formula, space group, theory, result, measured
titanium dioxide-II (TiO2), "Pbcn, orthorhombic", first-order quasi-harmonic phonons in HSE06 (with r2SCAN's k-mesh correction), "K_R (300 K, HSE06) 228.1 GPa; mean α_L (HSE06, 300–1000 K) 8.1 ppm/K; orientationally averaged CLTE at room temperature calculated with HSE06 6.7 ppm/K; HSE06 Grüneisen parameter γ at room temperature 1.54; C_p(300 K) from HSE06 55.8 J/(mol K); thermal pressure coefficient γ_V at room temperature calculated with HSE06 4.62 MPa/K", "bulk modulus = 206 GPa (quasi-hydrostatic compression in a laser-heated diamond anvil cell); TiO2 (phase not stated): linear thermal expansion coefficient = 6.8 10⁻⁶/K (ceramic, 293 K); TiO2 (rutile, P42/mnm): Grüneisen parameter = 1.72 (298 K, thermal, from Hill average bulk modulus, ultrasonic pulse), heat capacity = 55 J/(mol K) (298.15 K)"
defect chalcopyrite zinc aluminum telluride (ZnAl2Te4), -, first-order quasi-harmonic phonons in HSE06 (with r2SCAN's k-mesh correction), "K_R (300 K, HSE06) 31.3 GPa; orientationally averaged CLTE at room temperature calculated with HSE06 8.7 ppm/K; HSE06 Grüneisen parameter γ at room temperature 0.67; C_p(300 K) from HSE06 164.5 J/(mol K); thermal pressure coefficient γ_V at room temperature calculated with HSE06 0.83 MPa/K; quasi-harmonic atomic volume at room temperature (HSE06) 31.38 A^3/atom", -
calcium ferrite-type CaAl2O4, Pnma, first-order quasi-harmonic phonons in HSE06 (with r2SCAN's k-mesh correction), "K_R (300 K, HSE06) 193.6 GPa; mean α_L (HSE06, 300–1000 K) 10.23 ppm/K; orientationally averaged CLTE at room temperature calculated with HSE06 8.3 ppm/K; HSE06 Grüneisen parameter γ at room temperature 1.59; C_p(300 K) from HSE06 123.9 J/(mol K); thermal pressure coefficient γ_V at room temperature calculated with HSE06 4.87 MPa/K", "CaAl2O4 (P21/c): linear thermal expansion coefficient = 6.5 10⁻⁶/K (273 to 1073 K), heat capacity = 120.8 J/(mol K) (298.15 K)"
triclinic Pr2MoB2O9, "P-1, triclinic", first-order quasi-harmonic phonons in HSE06 (with r2SCAN's k-mesh correction), "K_R (300 K, HSE06) 79.9 GPa; mean α_L (HSE06, 300–1000 K) 9.6 ppm/K; orientationally averaged CLTE at room temperature calculated with HSE06 8.6 ppm/K; HSE06 Grüneisen parameter γ at room temperature 0.98; C_p(300 K) from HSE06 238 J/(mol K); thermal pressure coefficient γ_V at room temperature calculated with HSE06 2.09 MPa/K", -
monoclinic LaYO2(O2), "Cm, monoclinic", first-order quasi-harmonic phonons in HSE06 (with r2SCAN's k-mesh correction), "K_R (300 K, HSE06) 133.1 GPa; mean α_L (HSE06, 300–1000 K) 10.8 ppm/K; orientationally averaged CLTE at room temperature calculated with HSE06 9.7 ppm/K; HSE06 Grüneisen parameter γ at room temperature 1.66; C_p(300 K) from HSE06 123.6 J/(mol K); thermal pressure coefficient γ_V at room temperature calculated with HSE06 3.95 MPa/K", -
rhombohedral La6WO12, "R-3, rhombohedral", first-order quasi-harmonic phonons in HSE06 (with r2SCAN's k-mesh correction), "K_R (300 K, HSE06) 126.1 GPa; mean α_L (HSE06, 300–1000 K) 10.7 ppm/K; orientationally averaged CLTE at room temperature calculated with HSE06 9.8 ppm/K; HSE06 Grüneisen parameter γ at room temperature 1.76; C_p(300 K) from HSE06 401 J/(mol K); thermal pressure coefficient γ_V at room temperature calculated with HSE06 3.78 MPa/K", -
orthorhombic CaLu2O4, "Pnma, orthorhombic", first-order quasi-harmonic phonons in HSE06 (with r2SCAN's k-mesh correction), "K_R (300 K, HSE06) 120.0 GPa; mean α_L (HSE06, 300–1000 K) 12.68 ppm/K; orientationally averaged CLTE at room temperature calculated with HSE06 11.5 ppm/K; HSE06 Grüneisen parameter γ at room temperature 1.63; C_p(300 K) from HSE06 147.7 J/(mol K); thermal pressure coefficient γ_V at room temperature calculated with HSE06 4.19 MPa/K", -
monoclinic Sr3Ga2P4, "C2/c, monoclinic", first-order quasi-harmonic phonons in HSE06 (with r2SCAN's k-mesh correction), "K_R (300 K, HSE06) 50.0 GPa; mean α_L (HSE06, 300–1000 K) 13.0 ppm/K; orientationally averaged CLTE at room temperature calculated with HSE06 12.3 ppm/K; HSE06 Grüneisen parameter γ at room temperature 1.25; C_p(300 K) from HSE06 211.5 J/(mol K); thermal pressure coefficient γ_V at room temperature calculated with HSE06 1.91 MPa/K", -
orthorhombic strontium thiogallate (SrGa2S4), "Cccm, orthorhombic", first-order quasi-harmonic phonons in HSE06 (with r2SCAN's k-mesh correction), "K_R (300 K, HSE06) 32.8 GPa; mean α_L (HSE06, 300–1000 K) 15.9 ppm/K; orientationally averaged CLTE at room temperature calculated with HSE06 15.2 ppm/K; HSE06 Grüneisen parameter γ at room temperature 1.01; C_p(300 K) from HSE06 160.3 J/(mol K); thermal pressure coefficient γ_V at room temperature calculated with HSE06 1.56 MPa/K", -
wurtzite-kesterite Ag2ZnSiS4, -, first-order quasi-harmonic phonons in HSE06 (with r2SCAN's k-mesh correction), "K_R (300 K, HSE06) 58.8 GPa; mean α_L (HSE06, 300–1000 K) 11.7 ppm/K; orientationally averaged CLTE at room temperature calculated with HSE06 10.8 ppm/K; HSE06 Grüneisen parameter γ at room temperature 1.13; C_p(300 K) from HSE06 179.2 J/(mol K); thermal pressure coefficient γ_V at room temperature calculated with HSE06 1.97 MPa/K", -
MgHgTe2, R3m, first-order quasi-harmonic phonons in HSE06 (with r2SCAN's k-mesh correction), "K_R (300 K, HSE06) 37.6 GPa; mean α_L (HSE06, 300–1000 K) 7.2 ppm/K; orientationally averaged CLTE at room temperature calculated with HSE06 6.8 ppm/K; HSE06 Grüneisen parameter γ at room temperature 0.67; C_p(300 K) from HSE06 96.4 J/(mol K); thermal pressure coefficient γ_V at room temperature calculated with HSE06 0.77 MPa/K", -
monoclinic Ca2AgTaO6, "P2_1/m, monoclinic", first-order quasi-harmonic phonons in HSE06 (with r2SCAN's k-mesh correction), "K_R (300 K, HSE06) 98.9 GPa; mean α_L (HSE06, 300–1000 K) 9.0 ppm/K; orientationally averaged CLTE at room temperature calculated with HSE06 7.7 ppm/K; HSE06 Grüneisen parameter γ at room temperature 0.92; C_p(300 K) from HSE06 198 J/(mol K); thermal pressure coefficient γ_V at room temperature calculated with HSE06 2.32 MPa/K", -